Simulation summary

We ran PET-OMAD-S (machine-learned potential) on cubic AgAu3Mg4Sb4 [P-43m, no. 215] and found that its volume is 22.5 A^3/atom.
We ran r2SCAN+rVV10 on tetragonal Cu2LaSi2 [I4/mmm, no. 139] and found that its mass per unit volume is 6.34 g cm⁻³, its formation energy with respect to competing phases is -60 meV/atom, its cohesive energy (E_coh) is 5.05 eV per atom and its density of states at the Fermi energy is 0.28 per eV per atom.
When a 2D sheet of rhombohedral GeSb2Se2Te2 [R3m, no. 160] (layer number N = 1) is calculated with rev-vdW-DF2, the energy of cleavage is 0.41 J m⁻².
We ran HSE on rhombohedral BiLiRb4Se [R3m, no. 160] and found that its volume is 46.3 A^3/atom.
We ran r²SCAN on Pa2CuGa6 [Fm-3m] and found that its mass per unit volume is 9.46 g cm⁻³, its formation energy with respect to competing phases is 38 meV/atom, its cohesive energy (E_coh) is 4.07 eV per atom and its density of states at the Fermi energy is 0.82 per eV per atom.
When cubic CrISe [F-43m, no. 216] is calculated with r²SCAN, the electron DOS mass is 0.69 m_0, the m*_e along the lightest axis is 0.57 m_0, the electron effective mass in the heaviest direction is 0.57 m_0, the energy separation to the next conduction band at the CBM is 0.37 eV, the m*_DOS,h is 8.65 m_0 and the lowest hole effective mass in any crystal direction is 3.61 m_0.
Experimentally, unstrained SZn (F-43m) has a longitudinal speed of sound of 5.398 km/s (295 K, Voigt-Reuss-Hill average of measured elastic constants) and a Debye temperature of 339 K (calorimetric, low-temperature heat capacity). Experimentally, unstrained SZn (sphalerite, F-43m) has a transverse speed of sound of 2.56 km/s. When sphalerite (SZn) (-1% uniaxial strain parallel to [110]) is calculated with GGA-PBEsol, the longitudinal acoustic velocity (polycrystalline average) is 5.476 km s⁻¹, the speed of sound (shear waves, polycrystal) is 2.852 km s⁻¹ and the elastic Debye temperature θ_D is 355.5 K.
When cubic AgS2Sc [Fd-3m, no. 227] is calculated with HSE, the volume is 19.5 A^3/atom.
We ran LDA on tetragonal CdS2Zn [P-4m2, no. 115] and found that its average electron effective mass is 0.14 m_0.
We ran r²SCAN on hexagonal B2Co3Ti [P6/mmm, no. 191] and found that its net spin moment is 0.00 Bohr magnetons per atom.
Experiment gives MoB2 (P6/mmm) a bulk modulus of 317 GPa (powder, synchrotron XRD in a diamond anvil cell to 32.1 GPa). When α-MoB2 [P6/mmm] (on the lattice of NbB2) is calculated with rev-vdW-DF2, the B_0 is 242 GPa.
We ran G0W0 from r2SCAN on tetragonal In2MgTe4 [I-4, no. 82] (start: r²SCAN) and found that its smallest direct energy gap from single-shot GW with r²SCAN orbitals and eigenvalues is 2.37 eV and its smallest vertical gap minus band gap by single-shot GW on r2SCAN orbitals is 0.00 eV.